* W2TaKO9 (#8): r²SCAN, of the electrons alone, at long wavelengths refractive index (RI) 2.266, linear birefringence 0.181
* NiSrK3Ge (#129): DFT-r2SCAN magnetization M 0.00 μB/atom
* silicon monophosphide (SiP), freestanding sheet: DFT-r2SCAN ionization energy 6.09 eV
* rhombohedral bismuth(III) telluride: r²SCAN+D3(BJ) orientationally averaged effective hole mass (harmonic average) 0.160 mₑ; vs observed: hole mass 0.21 m_e (300 K)
* zinc(II) selenide (ZnSe), (110) surface, 12.0-Å-thick slab: DFT-PBE conduction band minimum below the vacuum level 3.90 eV; vs observed: surface electron affinity 4.12 eV ((110) face, photoemission ionisation energy minus band gap)
* Cu2SrNaP2 (#164), compare: mixture: BEEF-vdW formation energy calculated with the BEEF-vdW functional -0.580 eV/atom, Bayesian error estimate for the energy of formation (BEEF-vdW) 0.101 eV/atom, ensemble spread of the energy of decomposition into competing phases 19 meV per atom, fraction of ensemble samples in which its formation from the competing phases is energetically favourable 20 %
* Rh3Ni2LaH6 (#156): DFT-r2SCAN D_calc 8.35 g/cc, cohesive energy (E_coh) 3.92 eV/atom, total DOS at the Fermi energy 0.35 per eV per atom
* wurtzite AlN (P63mc), at 6 GPa: DFT-PBEsol K_0 225 GPa; vs observed: AlN (P63mc) at ambient pressure: bulk modulus 200 GPa (polycrystal, ultrasonic)
* D022 niobium trialuminide, uniaxial strain ∥ [110]: +1%: DFT-PBEsol average transverse strain -0.122 %
* potassium dichloroiodate(I) (KICl2) (#166): DFT-HSE06 calculated lowest direct bandgap 3.53 eV
* MgLaSi2 (#65): DFT-r2SCAN formation energy -0.62 eV/atom
* AlTi2C MAX phase (#194), +3% biaxial strain in (0001), no Poisson relaxation: DFT-PBEsol average DOS within approximately ±0.2 eV of the Fermi level 0.330 states/eV per atom, strain energy per atom 27.63 meV per atom, ⟨σ_∥⟩ (tension positive) 10.16 GPa
* antimony tritelluride (Sb2Te3), neutral antisite Te on the Sb sublattice in a sheet, periodic cell with 35 atoms: DFT-PBE (remark: doubtful) net spin magnetization integrated over the cell 0.498 μ_B, max. atomic spin moment m_s 0.074 μ_B
* Ca3Cu2Zn2P4 (P-3m1): DFT-r2SCAN D_calc 4.07 g/cc, ΔE vs. competing phases 0 meV per atom, cohesive energy (E_coh) 3.71 eV/atom
* CrMn3S4 (#23): r²SCAN+rVV10 D_calc 3.48 g/cc, ΔE vs. competing phases 94 meV per atom, cohesive energy (E_coh) 4.27 eV/atom
* LiF (Fm-3m): GW (G₀W₀@PBEsol) calculated lowest direct band-gap energy E_dir 13.57 eV; vs observed: band gap 14.2 eV (single crystal, direct)
* BaAg2S2 (#139): r²SCAN+rVV10 ΔE vs. competing phases 14 meV per atom
* zinc-blende InP (F-43m): DFT-PBE cell volume per atom 26.5 Å³ per atom; vs observed: volume 25.03 Å³/atom (diffraction)
* BiAuAs6P8 (#62), temperature: 300: Boltzmann equation in r²SCAN mode-averaged phonon linewidth normalized by frequency at 300 K with the r2SCAN meta-GGA 3.1 %
* Ca4AsCl5 (#164), gap: HSE06, wavelength: 589, thickness: 500: r²SCAN with spin-orbit coupling, by independent particles and with the shift to HSE06's gap, at 589 nm real part of the refractive index at 589 nm including spin-orbit effects (provided the direct gap exceeds the photon energy) 1.97, refractive-index anisotropy Δn at 589 nm (when below the direct energy gap, including spin-orbit effects) 0.015
* TaScGe4 (#22): DFT-PBEsol formation energy -0.44 eV/atom
* Li2SrS2 (P-3m1): r²SCAN+rVV10 formation energy -1.89 eV/atom
* TaMgC2O5 (#12): r²SCAN+rVV10 cell volume per atom 13.2 Å³ per atom
* α-stannous oxide, freestanding sheet, 1-layer: PBE+D3(BJ) cleavage energy E_cl 0.55 J/m²